Within r2SCAN, CsK2AuO2 (space group Pnma, orthorhombic) is found to have an isochoric heat capacity (50 K) of 61.2 J/(mol K), an isochoric heat capacity (100 K) of 100.2 J/(mol K), an isochoric heat capacity (200 K) of 127.2 J/(mol K), an isochoric heat capacity (298 K) of 137.4 J/(mol K), an isochoric heat capacity (600 K) of 145.8 J/(mol K) and an isochoric heat capacity (1000 K) of 148.2 J/(mol K). La3Fe2O10 (space group C2/m, monoclinic) was studied in r2SCAN+U, where its isochoric heat capacity (50 K) equals 57 J/(mol K), its isochoric heat capacity (100 K) equals 130 J/(mol K), its isochoric heat capacity (200 K) equals 243 J/(mol K), its isochoric heat capacity (298 K) equals 300 J/(mol K), its isochoric heat capacity (600 K) equals 352 J/(mol K) and its isochoric heat capacity (1000 K) equals 366 J/(mol K). Nb4Ni2N (space group Fd-3m) was studied in r2SCAN, where its isochoric heat capacity (50 K) equals 28.0 J/(mol K), its isochoric heat capacity (100 K) equals 86.1 J/(mol K), its isochoric heat capacity (200 K) equals 135.1 J/(mol K), its isochoric heat capacity (298 K) equals 153.3 J/(mol K), its isochoric heat capacity (600 K) equals 168.7 J/(mol K) and its isochoric heat capacity (1000 K) equals 172.2 J/(mol K). Within r2SCAN, Na5Dy4Si4O16F (space group I-4, tetragonal) is found to have an isochoric heat capacity (50 K) of 93 J/(mol K), an isochoric heat capacity (100 K) of 258 J/(mol K), an isochoric heat capacity (200 K) of 453 J/(mol K), an isochoric heat capacity (298 K) of 552 J/(mol K), an isochoric heat capacity (600 K) of 678 J/(mol K) and an isochoric heat capacity (1000 K) of 720 J/(mol K). Within r2SCAN, Sn3(P2O7)2 (space group P21/c, monoclinic) is found to have an isochoric heat capacity (50 K) of 69 J/(mol K), an isochoric heat capacity (100 K) of 153 J/(mol K), an isochoric heat capacity (200 K) of 269 J/(mol K), an isochoric heat capacity (298 K) of 342 J/(mol K), an isochoric heat capacity (600 K) of 452 J/(mol K) and an isochoric heat capacity (1000 K) of 494 J/(mol K). AgGeSiP3 (space group Cm, monoclinic) was studied in r2SCAN, where its isochoric heat capacity (50 K) equals 31.8 J/(mol K), its isochoric heat capacity (100 K) equals 66.6 J/(mol K), its isochoric heat capacity (200 K) equals 111.0 J/(mol K), its isochoric heat capacity (298 K) equals 129.0 J/(mol K), its isochoric heat capacity (600 K) equals 144.0 J/(mol K) and its isochoric heat capacity (1000 K) equals 147.6 J/(mol K). Within r2SCAN, Al2WO6 (space group P-31m, trigonal) is found to have an isochoric heat capacity (50 K) of 7.2 J/(mol K), an isochoric heat capacity (100 K) of 35.1 J/(mol K), an isochoric heat capacity (200 K) of 104.4 J/(mol K), an isochoric heat capacity (298 K) of 150.3 J/(mol K), an isochoric heat capacity (600 K) of 200.7 J/(mol K) and an isochoric heat capacity (1000 K) of 215.1 J/(mol K). α-PbO2-type zinc fluoride (ZnF2) was studied in r2SCAN, where its isochoric heat capacity (50 K) equals 11.1 J/(mol K), its isochoric heat capacity (100 K) equals 31.8 J/(mol K), its isochoric heat capacity (200 K) equals 55.5 J/(mol K), its isochoric heat capacity (298 K) equals 64.8 J/(mol K), its isochoric heat capacity (600 K) equals 72.0 J/(mol K) and its isochoric heat capacity (1000 K) equals 73.8 J/(mol K). In the lab, ZnF2 (P42/mnm) shows a heat capacity of 65.7 J/(mol K) (298.15 K, evaluated compilation). In2Ga3As3S3 (space group Pmm2, orthorhombic) was studied in r2SCAN+rVV10, where its isochoric heat capacity (50 K) equals 81 J/(mol K), its isochoric heat capacity (100 K) equals 158 J/(mol K), its isochoric heat capacity (200 K) equals 230 J/(mol K), its isochoric heat capacity (298 K) equals 252 J/(mol K), its isochoric heat capacity (600 K) equals 268 J/(mol K) and its isochoric heat capacity (1000 K) equals 273 J/(mol K). Within r2SCAN, Sr2CuF6 (space group Cmce, orthorhombic) is found to have an isochoric heat capacity (50 K) of 43.2 J/(mol K), an isochoric heat capacity (100 K) of 107.1 J/(mol K), an isochoric heat capacity (200 K) of 173.7 J/(mol K), an isochoric heat capacity (298 K) of 198.0 J/(mol K), an isochoric heat capacity (600 K) of 216.9 J/(mol K) and an isochoric heat capacity (1000 K) of 221.4 J/(mol K). Within r2SCAN, Y10Mn13C18 (space group I-43m, cubic) is found to have an isochoric heat capacity (50 K) of 94 J/(mol K), an isochoric heat capacity (100 K) of 324 J/(mol K), an isochoric heat capacity (200 K) of 627 J/(mol K), an isochoric heat capacity (298 K) of 779 J/(mol K), an isochoric heat capacity (600 K) of 943 J/(mol K) and an isochoric heat capacity (1000 K) of 992 J/(mol K). Within r2SCAN, CaAl12Si4O27 (space group P-3, trigonal) is found to have an isochoric heat capacity (50 K) of 26 J/(mol K), an isochoric heat capacity (100 K) of 141 J/(mol K), an isochoric heat capacity (200 K) of 458 J/(mol K), an isochoric heat capacity (298 K) of 682 J/(mol K), an isochoric heat capacity (600 K) of 955 J/(mol K) and an isochoric heat capacity (1000 K) of 1043 J/(mol K).